Task: give the experimental result for Ba2FeBiS5 (orthorhombic Pnma, Pnma, Z = 4, powder, 300 K, synchrotron XRPD Rietveld).
Answer: unit cell volume 949.2 Å³, or 26.37 Å³ per atom

Q: What unit cell volume has been measured for NiH14SO11 (P212121, 108 atoms per cell, diffraction)?
A: 967.5 Å³, or 8.96 Å³ per atom.